Computed values

| Formula | Space group | Case | measured | Functional | Remark | Volume [Å³ per atom] |
|---|---|---|---|---|---|---|
| Ti₂ZrC | P6₃/mmc | - | - | HSE06 hybrid DFT | - | 15.5 |
| WFe3Si2 | P4/mmm | at 3 GPa | - | r2SCAN meta-GGA | - | 11.0 |
| A7 elemental phosphorus | R3̄m | ε_biax = -3% in the (0001) plane | unstrained P (Cmce): volume = 19.03 Å³/atom (293 K, diffraction) | rev-vdW-DF2 | - | 15.7 |
| CaMg₂Ag₂ | I4/mmm | ε_biax = -1% in the (100) plane | - | r2SCAN meta-GGA | - | 23.1 |
| CsNd₂CuSe₄ | Cmcm | - | - | r²SCAN+rVV10 | - | 28.7 |
| TiTaRu₄AlSi | P4/mmm | - | - | HSE06 hybrid DFT | - | 13.8 |
| NiGa₃ | Pnma | - | - | r2SCAN meta-GGA | - | 14.7 |
| Rb₂NaHgF₆ | I4/m | - | - | DFT (PBEsol) | - | 17.0 |
| Sr(OH)2 | Pnma | - | - | revPBE+D3 | - | 11.7 |
| Mn7Fe | P4/mmm | - | - | r2SCAN meta-GGA | - | 13.8 |
| Ti₅RuFe₄ | P4/mmm | under uniaxial strain of +1.6% in the [110] direction | - | SevenNet-0 (machine-learned potential) | - | 13.3 |
| Sn₃Ge₂ | Imm2 | at 2 GPa | - | r2SCAN meta-GGA | - | 29.1 |
| VRuNi₂ | P4/mmm | - | - | SOGGA | - | 11.5 |
| Pb2CeFeO6 | R3 | - | - | r²SCAN+U | - | 14.3 |
| Bi2AsTe | R-3m | - | - | r²SCAN+rVV10 | - | 29.6 |
| ZnSn₃Sb₂ | Pmma | - | - | r²SCAN+rVV10 | - | 32.4 |
| Cu₃POSe₃ | Cm | - | - | HSE06 hybrid DFT | - | 19.4 |
| NaBO2 | R-3c | - | volume = 11.08 Å³/atom (diffraction) | DFT (PBE) | - | 11.4 |
| Sc₄PtAg₃ | P4/mmm | - | - | HSE06 hybrid DFT | - | 19.6 |
| TiNb₃CN₃ | Pm3̄m | - | - | HSE06 hybrid DFT | - | 10.4 |
| TiMoS₄ | R3m | under uniaxial strain of -2.4% in the [11̄00] direction | - | GFN1-xTB (tight binding) | doubtful: it relaxed to a cell whose proportions differ from the given one's by over 8% | 17.2 |
| Y₃IrO | Cmcm | - | - | r2SCAN meta-GGA | - | 20.3 |
| Sr₃Zr₂O₇ | I4/mmm | - | - | r2SCAN meta-GGA | - | 14.9 |
| CrMn₂Ga | Fm3̄m | ε_biax = +2.4% in the (001) plane | - | DFT (PBEsol) | doubtful | 11.6 |